We ran HSEsol on calcium metatantalate (Pnma) and found that its volume is 12 Å³ per atom. In experiments on it, the volume is 12.41 Å³/atom (diffraction). We ran r2SCAN+rVV10 on antimony (Pm$\bar{3}$m) and found that its volume is 29 Å³ per atom. Experimentally, Sb (Pm-3m) has a volume of 31.55 Å³/atom (diffraction). We ran r2SCAN+rVV10 on CaThP$_{2}$ (R$\bar{3}$m) and found that its volume is 25 Å³ per atom. We ran MACE-MPA-0 (machine-learned potential) on CaCu2SiS4 (I-42m) and found that its volume is 20 Å³ per atom. When TlLaZnSe3 (Cmcm) is calculated with r2SCAN+rVV10, the volume is 29 Å³ per atom. We ran LAK on C14 YOs2 (P63/mmc) and found that its volume is 18 Å³ per atom. We ran r2SCAN on Au$_{4}$Ga$_{2}$Bi$_{3}$ (C2/m) and found that its volume is 23 Å³ per atom. We ran r2SCAN on Sr$_{2}$Pd$_{3}$Zn$_{5}$ (Ibam) and found that its volume is 20 Å³ per atom. We ran r2SCAN on TiCrFeAl (F$\bar{4}$3m) and found that its volume is 13 Å³ per atom. We ran HISS+SOC on Zn$_{2}$CuAs (Fm$\bar{3}$m) and found that its volume is 16 Å³ per atom. We ran r2SCAN+U on a random solid solution of NiMn$_{0.25}$Rh$_{0.75}$F$_{6}$ (R$\bar{3}$) and found that its volume is 12 Å³ per atom. We ran r2SCAN+rVV10 on niobium monosulfide (P$\bar{6}$m2) (-2% (10$\bar{1}$0) biaxial strain) and found that its volume is 15 Å³ per atom. As measured, unstrained NbS (P-6m2) has a volume of 15.55 Å³/atom (diffraction). We ran r2SCAN on Pa$_{4}$OsRh$_{3}$ (Pmm2) and found that its volume is 21 Å³ per atom. We ran r2SCAN+rVV10 on Ag2 Cl8 Ru1 Tl1 (P2/m) and found that its volume is 24 Å³ per atom. When Br6 Gd1 Rb3 (C2) is calculated with r2SCAN+rVV10, the volume is 43 Å³ per atom. When PtNi$_{3}$ (P6$_{3}$/mmc) is calculated with r2SCAN, the volume is 12 Å³ per atom.